LaRu3Si2 [P6/mmm] by DFT-r2SCAN -> wavelength of the dip in reflectivity 520 nm, R_min at the reflectivity dip 45 %
CuCNH2S2 [P2_12_12_1] by DFT-r2SCAN -> mean Bader charge on copper atoms 0.52 e, mean Bader charge on carbon atoms 0.28 e, mean Bader charge on nitrogen atoms -1.28 e, mean Bader charge on hydrogen atoms 0.47 e, mean Bader charge on sulfur atoms -0.23 e
LaY7O12 [C2/c], O_i defect by r2SCAN with HSE06 band edges -> zero-phonon line energy E_ZPL for capture of an electron by the defect with charge 0 3.56 eV
α-sodium metavanadate [C2/c] by DFT-r2SCAN -> volume per atom 13.8 Å³ per atom; vs expt.: NaVO3 (Cc): volume 13.74 Å³/atom (diffraction)